Calculated properties

According to r2SCAN+rVV10, CdGeAs2(110) (I-42d) grown on La2O3(0001) (P-3m1) has a work of separation of 0.68 J/m², a shortest distance across of 1.84 Å and an interface dipole of 1.29 eV.
According to r2SCAN+rVV10, TlCs4Br5 in I4, tetragonal has an electron density of states mass of 4.4 m_e, an effective density of conduction states at 300 K of 2.3e+20 per cm³, a distance to the next conduction band of 0.53 eV, a hole mass of 2.3 m_e, a hole density of states mass of 6.5 m_e and an effective density of valence states at 300 K of 4.2e+20 per cm³.
According to PBEsol, a CoZr2Ge(001) slab in P2_1/m, monoclinic (slab thickness = 13.7 Å) has a density of states within about 0.2 eV of the Fermi level of 0.955 states/eV per atom.
At the r2SCAN+rVV10 level, double perovskite ScNaCs2Br6 shows an energy above hull of 0.0 meV/atom, a cohesive energy of 3.61 eV/atom and a density of 4.08 g/cm³.
At the PBEsol level, MnPd in P4/mmm (-0.75% uniaxial strain along [001]) shows a volume of 14.0 Å³ per atom. As measured, unstrained MnPd (P4/mmm) has a volume of 14.84 Å³/atom (diffraction).
At the r2SCAN with spin–orbit coupling level, Pt3FeSc4 in P4/mmm, tetragonal shows a spin magnetisation of 0.10 T.
According to r2SCAN, Cr2PdAg2S6 in C2/m, monoclinic (T/K = 300) has a lattice thermal conductivity within one 100 nm grain (a) of 4.8 W/(m K), a lattice thermal conductivity within one 100 nm grain (b) of 4.5 W/(m K) and a lattice thermal conductivity within one 100 nm grain (c) of 3.1 W/(m K).
At the r2SCAN+rVV10 level, CsKTiS3 in C2/c shows a volume of 28.6 Å³ per atom.